First-principles data

hexagonal diamond Sn [P63/mmc] by GGA-PBEsol (remark: doubtful) => density of states N(E) averaged over approximately E_F ± 0.2 eV 0.053 states/eV per atom
tetragonal ZrTaB2 [P4/mmm] by GGA-PBE => density of states N(E) averaged over approximately E_F ± 0.2 eV 0.323 states/eV per atom, mean Fermi velocity ⟨v_F⟩ 7.594 10⁵ m/s
B2 CoAl [Pm-3m] by GGA-PBE => density of states N(E) averaged over approximately E_F ± 0.2 eV 0.399 states/eV per atom, Drude ħω_p (rms average over x, y and z) 3.992 eV, direction-averaged ρλ 17.21 10⁻¹⁶ Ω m²
TiRh3 [Pm-3m] by GGA-PBEsol => density of states N(E) averaged over approximately E_F ± 0.2 eV 0.920 states/eV per atom, mean Fermi velocity ⟨v_F⟩ 4.056 10⁵ m/s, modulus of rigidity (Hill average) 140.9 GPa, aggregate Young's modulus Y (VRH) 358.2 GPa, elastic stiffness constant C11 381.1 GPa, elastic stiffness constant C12 200.6 GPa
monoclinic CoPtGeSi [Pm] by AM05 => density of states N(E) averaged over approximately E_F ± 0.2 eV 0.240 states/eV per atom
orthorhombic VNi2 [Immm], constrained to the VPt2 lattice by WC => density of states N(E) averaged over approximately E_F ± 0.2 eV 1.154 states/eV per atom, mean Fermi velocity ⟨v_F⟩ 2.710 10⁵ m/s
hexagonal TaO2 [P63/mmc] by optB88-vdW => density of states N(E) averaged over approximately E_F ± 0.2 eV 0.876 states/eV per atom
CsCl-type LiAg by PBE+D3 => density of states N(E) averaged over approximately E_F ± 0.2 eV 0.287 states/eV per atom
ThCr2Si2-type LaCo2P2 by GGA-PBE => density of states N(E) averaged over approximately E_F ± 0.2 eV 0.711 states/eV per atom, spin polarisation in the vicinity of the Fermi level 34.74 %, largest atomic spin magnetic moment 0.462 μ_B, Drude ħω_p (rms average over x, y and z) 3.898 eV, in-plane Drude plasma frequency 3.865 eV, c-axis Drude plasma frequency 3.964 eV [observed: ordered moment 0.44 μB (tetragonal ThCr2Si2-type, for Co, neutron powder diffraction)]
B2 RuAl [Pm-3m] by GGA-PBE => density of states N(E) averaged over approximately E_F ± 0.2 eV 0.813 states/eV per atom, mean Fermi velocity ⟨v_F⟩ 5.454 10⁵ m/s, Drude ħω_p (rms average over x, y and z) 7.683 eV, direction-averaged ρλ 5.630 10⁻¹⁶ Ω m²
cubic AgCuAl [F-43m] by GGA-PBE => density of states N(E) averaged over approximately E_F ± 0.2 eV 0.395 states/eV per atom, mean Fermi velocity ⟨v_F⟩ 11.16 10⁵ m/s
WC-type NbN [P-6m2], at 1.5 GPa by AM05 => density of states N(E) averaged over approximately E_F ± 0.2 eV 0.119 states/eV per atom, Drude ħω_p (rms average over x, y and z) 1.689 eV, in-plane Drude plasma frequency 1.805 eV, direction-averaged ρλ 55.52 10⁻¹⁶ Ω m², ρ_0λ within the basal plane 49.55 10⁻¹⁶ Ω m², ρλ along the c-axis 73.19 10⁻¹⁶ Ω m² [observed: NbN (Fm-3m): plasma energy 9.15 eV (film, Drude-Lorentz fit to a published dielectric function), plasma energy 10.6 eV (film, ellipsometry)]
RhCuAl2 [P3m1], on the lattice of AgCuAl2 by optB88-vdW (remark: doubtful) => density of states N(E) averaged over approximately E_F ± 0.2 eV 0.545 states/eV per atom
A15 Ti3Ir [Pm-3n] by r²SCAN => density of states N(E) averaged over approximately E_F ± 0.2 eV 1.221 states/eV per atom
γ-CuTi-type TiAg, under biaxial strain of +3% in the (001) plane by revPBE => density of states N(E) averaged over approximately E_F ± 0.2 eV 0.468 states/eV per atom, average in-plane stress (tensile positive) 3.148 GPa
δ-HfN by r²SCAN => density of states N(E) averaged over approximately E_F ± 0.2 eV 0.298 states/eV per atom, mean Fermi velocity ⟨v_F⟩ 11.16 10⁵ m/s, Drude ħω_p (rms average over x, y and z) 9.350 eV, direction-averaged ρλ 6.581 10⁻¹⁶ Ω m² [observed: HfN (Fm-3m): plasma energy 7.3 eV (film, 295 K, Drude-Lorentz fit to published optical spectra)]
rhombohedral Ti2CAs [R-3m] by r²SCAN => density of states N(E) averaged over approximately E_F ± 0.2 eV 0.587 states/eV per atom, mean Fermi velocity ⟨v_F⟩ 3.573 10⁵ m/s, modulus of rigidity (Hill average) 87.14 GPa, aggregate Young's modulus Y (VRH) 224.6 GPa, elastic stiffness constant C11 269.4 GPa, elastic stiffness constant C12 133.1 GPa
hexagonal close-packed Ru, pressurized to 3 GPa by GGA-PBEsol => density of states N(E) averaged over approximately E_F ± 0.2 eV 0.753 states/eV per atom, mean Fermi velocity ⟨v_F⟩ 7.073 10⁵ m/s, modulus of rigidity (Hill average) 220.8 GPa, aggregate Young's modulus Y (VRH) 550.9 GPa, elastic stiffness constant C11 650.4 GPa, elastic stiffness constant C12 219.6 GPa [observed: Ru (P63/mmc) at ambient pressure: shear modulus 168.6 GPa, C11 576.3 GPa; Ru (hcp, P63/mmc) at ambient pressure: Young's modulus 432 GPa, C12 187.8 GPa (single crystal, 298 K, adiabatic)]
rhombohedral WNbC [R3m], constrained to the WMoC lattice by GGA-PBEsol => density of states N(E) averaged over approximately E_F ± 0.2 eV 0.572 states/eV per atom, mean Fermi velocity ⟨v_F⟩ 5.507 10⁵ m/s, Drude ħω_p (rms average over x, y and z) 6.444 eV, in-plane Drude plasma frequency 6.549 eV, c-axis Drude plasma frequency 6.229 eV, direction-averaged ρλ 7.190 10⁻¹⁶ Ω m²
IrCu [P4/mmm] by DFT-LDA => density of states N(E) averaged over approximately E_F ± 0.2 eV 1.458 states/eV per atom, mean Fermi velocity ⟨v_F⟩ 3.593 10⁵ m/s, modulus of rigidity (Hill average) 79.82 GPa, aggregate Young's modulus Y (VRH) 218.2 GPa, elastic stiffness constant C11 419.4 GPa, elastic stiffness constant C12 208.9 GPa
Au [Fm-3m], at 2 GPa by GGA-PBE => density of states N(E) averaged over approximately E_F ± 0.2 eV 0.279 states/eV per atom, mean Fermi velocity ⟨v_F⟩ 13.51 10⁵ m/s, Drude ħω_p (rms average over x, y and z) 9.031 eV, direction-averaged ρλ 8.287 10⁻¹⁶ Ω m² [observed: Au (Fm-3m) at ambient pressure: plasma energy 8.7 eV]
cubic Cd2ZnGe [F-43m] by BLYP => density of states N(E) averaged over approximately E_F ± 0.2 eV 0.419 states/eV per atom, mean Fermi velocity ⟨v_F⟩ 8.554 10⁵ m/s
C40 VSi2 [P6222], (0001) surface, 6.3 Å film by RPBE => density of states N(E) averaged over approximately E_F ± 0.2 eV 0.598 states/eV per atom, spin polarisation in the vicinity of the Fermi level -5.34 %, largest atomic spin magnetic moment 1.151 μ_B
L21 ScPd2Al by GGA-PBEsol => density of states N(E) averaged over approximately E_F ± 0.2 eV 0.474 states/eV per atom, mean Fermi velocity ⟨v_F⟩ 6.353 10⁵ m/s, modulus of rigidity (Hill average) 42.35 GPa, aggregate Young's modulus Y (VRH) 115.8 GPa, elastic stiffness constant C11 181.1 GPa, elastic stiffness constant C12 128.3 GPa
B19 WIr [Pmma] by PW91 => density of states N(E) averaged over approximately E_F ± 0.2 eV 0.608 states/eV per atom, mean Fermi velocity ⟨v_F⟩ 5.901 10⁵ m/s
Na [P63/mmc] by DFT-LDA => density of states N(E) averaged over approximately E_F ± 0.2 eV 0.439 states/eV per atom, mean Fermi velocity ⟨v_F⟩ 10.91 10⁵ m/s, modulus of rigidity (Hill average) 3.32 GPa, aggregate Young's modulus Y (VRH) 8.89 GPa, elastic stiffness constant C11 14.58 GPa, elastic stiffness constant C12 8.97 GPa [observed: Na (Im-3m): shear modulus 2.53 GPa; Na (bcc, Im-3m): Young's modulus 6.8 GPa (298 K)]
tetragonal ordered PtGe0.5Si0.5 [P4mm] by r²SCAN => density of states N(E) averaged over approximately E_F ± 0.2 eV 0.144 states/eV per atom, Drude ħω_p (rms average over x, y and z) 4.703 eV, in-plane Drude plasma frequency 4.705 eV, c-axis Drude plasma frequency 4.699 eV, direction-averaged ρλ 22.47 10⁻¹⁶ Ω m², ρ_0λ within the basal plane 22.92 10⁻¹⁶ Ω m²
Y2C [R-3m], at 3 GPa by PW91 => density of states N(E) averaged over approximately E_F ± 0.2 eV 0.920 states/eV per atom, mean Fermi velocity ⟨v_F⟩ 2.257 10⁵ m/s
perovskite-type YRh3B, constrained to the LaRh3B lattice by DFT-LDA => density of states N(E) averaged over approximately E_F ± 0.2 eV 0.726 states/eV per atom
rhombohedral CoNiSi4 [R-3m] by LDA (VWN) => density of states N(E) averaged over approximately E_F ± 0.2 eV 0.183 states/eV per atom
tetragonal PdSiGe [I-4m2] by GGA-PBEsol => density of states N(E) averaged over approximately E_F ± 0.2 eV 0.520 states/eV per atom, mean Fermi velocity ⟨v_F⟩ 7.407 10⁵ m/s, modulus of rigidity (Hill average) 10.38 GPa, aggregate Young's modulus Y (VRH) 30.21 GPa, elastic stiffness constant C11 136.1 GPa, elastic stiffness constant C12 126.8 GPa
orthorhombic CuAl [Pmmn], constrained to the AgAl lattice by WC => density of states N(E) averaged over approximately E_F ± 0.2 eV 0.341 states/eV per atom, mean Fermi velocity ⟨v_F⟩ 7.748 10⁵ m/s